Calculated properties

Compound; Method; Volume [Å³/atom]; measured
α-lithium antimonide; RPBE; 20.5; volume 19.88 Å³/atom (diffraction)